Calculated properties

Pm-3m SrTiO3(110)/Pnma LaScO3(100) heterointerface by r²SCAN+rVV10 with HSE06 band edges → valence band offset Ev(film) − Ev(substrate) 0.240 eV, conduction band offset Ec(film) − Ec(substrate) -2.26 eV
Ru2Si on a Si(111) substrate, with Ga segregated at the interface by DFT (r2SCAN) → interfacial energy γ 0.22 J m⁻²
BaAsS2 (C2) by r²SCAN+rVV10 → m*_DOS (electrons) 0.81 m_e, electron effective density of states (Nc) at room temperature 1.8e+19 per cm³, energy separation between the two lowest conduction bands 1.04 eV, effective hole mass 1.1 m_e, density-of-states mass md* for holes 1.7 m_e, valence-band effective DOS at room temperature 5.7e+19 per cm³
Ag4IClBr2 (I-4) by PET-OMat-S (machine-learned potential) → bulk modulus B 28 GPa
Ni-Au compound NiAu3 (P4/mmm, tetragonal) by hybrid DFT (HSE06) → lowest ω_opt(Γ) (< 0 if imaginary) 77.47 cm^-1
HfPd2Si2 (I4/mmm) by DFT (r2SCAN) → density of states at the Fermi energy including spin-orbit interaction 0.42 per eV per atom
Zr(0001) on B-ended TiB2(0001) (aluminium diboride structure) by r²SCAN+rVV10 → W_sep 7.61 J m⁻², work of adhesion Wad (at most 2γ_metal) 3.90 J m⁻², Young contact angle θY 0 degrees, interface spacing 1.77 angstrom
La-Au-Ga-Al compound LaAuGaAl2 (Imm2, orthorhombic) by DFT (r2SCAN) → electronic DOS at the Fermi energy 0.24 per eV per atom
magnesium zirconium copper germanide Mg2ZrCu4Ge (P4/mmm, tetragonal) by DFT-PBEsol → DOS within ~0.2 eV of EF 0.388 states/eV per atom, Voigt–Reuss–Hill shear modulus 49.52 GPa, Young's modulus (Voigt–Reuss–Hill average) 127.3 GPa, C11 165.7 GPa, C12 47.43 GPa, C13 79.73 GPa
YCrOSe2 (C2/m, monoclinic) by DFT (r2SCAN) → electronic DOS at the Fermi energy 0.039 per eV per atom
Mo-Ni-Au compound MoNiAu2 (P4mm, tetragonal) by DFT (r2SCAN) → 450 nm reflectance 58 %, 550 nm reflectance 60 %, 633 nm reflectance 65 %, 650 nm reflectance 66 %
InGaSe3 (R3m) by BEEF-vdW → E_f -0.43 eV per atom
tungsten rhenium oxide WRe2O8 (P-3m1, trigonal) by rVV10 → lowest ω_opt(Γ) (< 0 if imaginary) 59.00 cm^-1
cesium sodium aluminum fluoride Cs2NaAl3F12 (R-3m, rhombohedral), (0001)-oriented surface, half a layer of Na termination above Cs by DFT (r2SCAN) → surface energy γ 0.47 J m⁻²
lithium strontium plutonium bromide LiSrPuBr6 (P-31c, trigonal) by r²SCAN+U → average Bader charge of Li 0.92 e, average Bader charge of Sr 1.62 e, average Bader charge of Pu 1.97 e, average Bader charge of Br -0.75 e
Ni7Ge4 (Imm2), (141) surface, ending in NiGe over NiGe2 by DFT (r2SCAN) → workfunction 4.75 eV
melt-quenched amorphous (In0.73Ga0.27)2O3 by r²SCAN+rVV10 (remark: a learned potential made the glass) → ion-clamped dielectric constant 4.28, static dielectric constant 16.2
SbSeI (antimony selenoiodide) (Pnma, orthorhombic), at 300 K by r²SCAN+rVV10 → median heat-carrier MFP 13 nm, median velocity of the phonons responsible for heat conduction 1.4 km/s, median heat-carrier lifetime 9.1 ps
PtO2 (Pa-3) by DFT (r2SCAN) → bulk modulus (K) 289 GPa; vs experiment: bulk modulus 314 GPa
Zr-Pd-Ga compound Zr2PdGa3 (P6_3/mmc, hexagonal) by DFT (r2SCAN) → unscreened Drude ħω_p 3.36 eV, unscreened plasma energy (minimum over polarisation directions) 2.93 eV, lowest volume plasmon energy Ep 16.25 eV, solar energy absorption of an opaque layer 45 %, luminous transmittance of a 10 nm thick film 24 %, hyperbolic window width 0.00 eV
HfIr6Si4 (P-6m2) by DFT (r2SCAN) (remark: metallic, and in good metals electrons carry most of the heat) → bulk modulus divided by modulus of rigidity 2.62, longitudinal wave velocity 5.24 km/s, transverse acoustic velocity 2.63 km/s, average sound velocity 2.95 km/s, Debye temp. 362 K, minimum phonon thermal conductivity 0.99 W m-1 K-1
Ni4AuZn3 (Pmma), neutral Au-on-Zn antisite (site 2 of 3), 32-atom cell, from the pure elements by r²SCAN+rVV10 → formation energy 0.72 eV
double perovskite Ba2LuSbO6 by DFT (r2SCAN) → modulus of rigidity 94.2 GPa, Young's modulus E 234 GPa, Poisson's ratio ν 0.24, ρ 7.57 g/cm3, bulk modulus (K) 149 GPa, AU 0.05
Mg-Ti-Pt-Ga compound MgTiPtGa (F-43m, cubic) by DFT (r2SCAN) → bulk modulus B 132 GPa